DFT results

Al8Mo2W [C2/m], (100) face, 13.5 Å thick by PBEsol+DMFT -> electronic specific-heat coefficient γ 14.88 mJ/(mol K²)
Cu3Au-type Ni3Sn by PBEsol+DMFT -> electronic specific-heat coefficient γ 9.108 mJ/(mol K²); vs measured: Ni3Sn (P63/mmc): Sommerfeld coefficient 9 mJ/(mol K²) (from the heat capacity, on a polycrystal)
MgV2B6 [P6/mmm] by PBEsol+DMFT -> electronic specific-heat coefficient γ 7.560 mJ/(mol K²)
Pd2Sc3 [P4/mbm], (100) face, 3.6 Å thick by PBEsol+DMFT -> electronic specific-heat coefficient γ 14.895 mJ/(mol K²)
BMg2Pd2Pt4, thin film exposing the (101) face, t_film ≈ 9 Å, surface ∥ parent {111}_cubic, outermost Mg → Hg by PBEsol+DMFT -> electronic specific-heat coefficient γ 10.215 mJ/(mol K²)
MgNi7 [Fm-3m] by PBEsol+DMFT -> electronic specific-heat coefficient γ 105.84 mJ/(mol K²)
GeN2Ni [P63/mmc] by PBEsol+DMFT -> electronic specific-heat coefficient γ 2.840 mJ/(mol K²)
IrRu5 [Cmmm] by PBEsol+DMFT -> electronic specific-heat coefficient γ 15.858 mJ/(mol K²)
AgAuPdZr [Pmmm] by PBEsol+DMFT -> electronic specific-heat coefficient γ 6.892 mJ/(mol K²)
MoNb2Ti [P4/mmm] by PBEsol+DMFT -> electronic specific-heat coefficient γ 15.000 mJ/(mol K²)
N3TaVZr [P3] by PBEsol+DMFT -> electronic specific-heat coefficient γ 4.356 mJ/(mol K²)
AgCo2Ni3 [P4/mmm], under biaxial strain of +1.5% in the (001) plane, other dimensions fixed by PBEsol+DMFT -> electronic specific-heat coefficient γ 191.58 mJ/(mol K²)
FeN2Sr [Cmce], +2.25% (100) biaxial strain by PBEsol+DMFT -> electronic specific-heat coefficient γ 13.136 mJ/(mol K²)
Ti5NbRh2 [P-4m2] by PBEsol+DMFT -> electronic specific-heat coefficient γ 31.488 mJ/(mol K²)
Ni5Au2Sb [I4/mmm], on the lattice of Ni5Mn2Sb by PBEsol+DMFT -> electronic specific-heat coefficient γ 20.328 mJ/(mol K²)
GaNi2PtSc4 [R-3m] by PBEsol+DMFT -> electronic specific-heat coefficient γ 13.432 mJ/(mol K²)
Fe2Sb3 [R-3c] by PBEsol+DMFT -> electronic specific-heat coefficient γ 17.670 mJ/(mol K²)
CHfNTi [Pmn21] by PBEsol+DMFT -> electronic specific-heat coefficient γ 2.664 mJ/(mol K²)
GaHf4N2Ni [P-6m2], cell parameters taken from Hf4ZnGaN2 by PBEsol+DMFT -> electronic specific-heat coefficient γ 12.280 mJ/(mol K²)
TiAlCo2 [P4/mmm] by PBEsol+DMFT -> electronic specific-heat coefficient γ 15.100 mJ/(mol K²)
CoFeSiTi [F-43m], cell parameters taken from CrFeCoSi by PBEsol+DMFT -> electronic specific-heat coefficient γ 18.804 mJ/(mol K²)
TaNi3 [Pmmn], -1% uniaxial strain along [100] by PBEsol+DMFT -> electronic specific-heat coefficient γ 6.564 mJ/(mol K²)
AlCoNbRu [Pmmm] by PBEsol+DMFT -> electronic specific-heat coefficient γ 15.600 mJ/(mol K²)
CN4Nb5 [P-6m2] by PBEsol+DMFT -> electronic specific-heat coefficient γ 8.02 mJ/(mol K²)
MnP2W [P63/mmc] by PBEsol+DMFT -> electronic specific-heat coefficient γ 38.612 mJ/(mol K²)
Mo3Ga2B2 [Immm] by PBEsol+DMFT -> electronic specific-heat coefficient γ 15.736 mJ/(mol K²)
ScZrTi2Sb2 [I4mm] by PBEsol+DMFT -> electronic specific-heat coefficient γ 15.504 mJ/(mol K²)
corundum-type O3Ti2 [R-3c] by PBEsol+DMFT -> electronic specific-heat coefficient γ 7.020 mJ/(mol K²)
Ag2Nb [P6/mmm] by PBEsol+DMFT -> electronic specific-heat coefficient γ 2.394 mJ/(mol K²)
Co8CrMo [P4/m] by PBEsol+DMFT -> electronic specific-heat coefficient γ 110.4 mJ/(mol K²)
As2Co5Y2 [P4/mmm], cell parameters taken from Y2Co5P2 by PBEsol+DMFT -> electronic specific-heat coefficient γ 23.868 mJ/(mol K²)
LaCoP [I41md], on the lattice of LaRhP by PBEsol+DMFT -> electronic specific-heat coefficient γ 13.341 mJ/(mol K²)